* orthorhombic copper germanate (CuGeO3): harmonic phonons (r2SCAN+U+rVV10, with PBEsol+U's Born charges) vibrational entropy at 298 K by r2SCAN+U 96.5 J/(mol K), harmonic heat capacity at 298 K by r2SCAN+U 90.5 J/(mol K), lowest phonon among the waves that double the cell (negative if imaginary) by r2SCAN+U 40 cm⁻¹, ratio of the lowest phonon gap's upper edge to its lower (1 if there is no gap) by r2SCAN+U 1.12, highest phonon at Γ without the LO shift by r2SCAN+U 865 cm⁻¹, most imaginary phonon (negative, or 0 if there is none) by r2SCAN+U 0 cm⁻¹; vs measured: highest zone-centre phonon 879 cm⁻¹ (Raman scattering)
* Ca4Cu5O10 (Cmme): harmonic phonons (r2SCAN+U, with PBEsol+U's Born charges) vibrational entropy at 298 K by r2SCAN+U 390 J/(mol K), harmonic heat capacity at 298 K by r2SCAN+U 376 J/(mol K), lowest phonon among the waves that double the cell (negative if imaginary) by r2SCAN+U 21 cm⁻¹, ratio of the lowest phonon gap's upper edge to its lower (1 if there is no gap) by r2SCAN+U 1.03, highest phonon at Γ without the LO shift by r2SCAN+U 657 cm⁻¹, most imaginary phonon (negative, or 0 if there is none) by r2SCAN+U 0 cm⁻¹